Calculated properties

Fe2In3 (No. 164) by HSEsol => cell volume per atom 19 Å^3/atom
Co2Ni2Pt3 (C2/m) by r²SCAN => cell volume per atom 13 Å^3/atom
K2Fe(SO4)F3 (Pbcn) by r²SCAN+U => cell volume per atom 15 Å^3/atom
Ta2Zn4N (No. 10) by r²SCAN => cell volume per atom 14 Å^3/atom
Fe7Si (No. 139) by r²SCAN => cell volume per atom 12 Å^3/atom
In16Ga15Si2P31 (No. 6) by r²SCANh => cell volume per atom 23 Å^3/atom
V3Si2C2N3 (No. 160) by GGA-PBEsol => cell volume per atom 9 Å^3/atom
CuHg2GaTe4 (No. 82) by GAM => cell volume per atom 35 Å^3/atom
BeZn3Se2Te2 (No. 25) by GGA-PBEsol => cell volume per atom 24 Å^3/atom
CuAu-ordered GaSb0.5As0.5 (No. 115) by r²SCAN+rVV10 => cell volume per atom 25 Å^3/atom
Sc5Rh4Pd (P4/mmm) by r²SCAN => cell volume per atom 17 Å^3/atom
YGeS (P4/nmm) by AM05+U => cell volume per atom 20 Å^3/atom
LiSrSeI (No. 166) by r²SCAN+rVV10 => cell volume per atom 31 Å^3/atom
SrAuGa6 (P4/mmm) by r²SCAN => cell volume per atom 20 Å^3/atom
NiPt3Sn (No. 62) by r²SCAN => cell volume per atom 15 Å^3/atom
LiCu3TiS4 (P-43m) by PBE0 => cell volume per atom 19 Å^3/atom
PbSi5 (No. 42) by PET-OMat-S (machine-learned potential) => cell volume per atom 25 Å^3/atom
Mg2La2Ag3AuIn2 (No. 5) by r²SCAN => cell volume per atom 24 Å^3/atom
Hf2SiN4 (No. 74) by r²SCAN => cell volume per atom 12 Å^3/atom
SmRh (Pm-3m) by r²SCAN => cell volume per atom 21 Å^3/atom [measured: volume = 20.82 Å³/atom (diffraction)]
ScSiSe3 (P-31m) by DFT-LDA => cell volume per atom 23 Å^3/atom
BiAsO4 (I41/a) by rev-vdW-DF2 => cell volume per atom 13 Å^3/atom [measured: volume = 12.58 Å³/atom (diffraction)]
CuAlTeO6 (P42nm) by r²SCAN => cell volume per atom 10 Å^3/atom
Ta3W3Ru2 (No. 71) by MACE-MPA-0 (machine-learned potential) => cell volume per atom 16 Å^3/atom
CaRhZn2 (Cmcm) by r²SCAN => cell volume per atom 19 Å^3/atom
In2CO (R-3m) by BEEF-vdW => cell volume per atom 15 Å^3/atom
ScAu2In (No. 225) by r²SCAN => cell volume per atom 19 Å^3/atom [measured: volume = 18.73 Å³/atom (diffraction)]
ordered ScSe0.5Te0.5 (No. 12) by GGA-PBEsol => cell volume per atom 22 Å^3/atom
K2RuW3O12 (No. 166) by r²SCAN => cell volume per atom 15 Å^3/atom
Ag2CuAl3 (No. 164) by DFT-LDA => cell volume per atom 15 Å^3/atom
Mn24Ru5 (C2) by r²SCAN => cell volume per atom 14 Å^3/atom
Ti4Zr4Bi3Sb (Amm2) by r²SCAN => cell volume per atom 22 Å^3/atom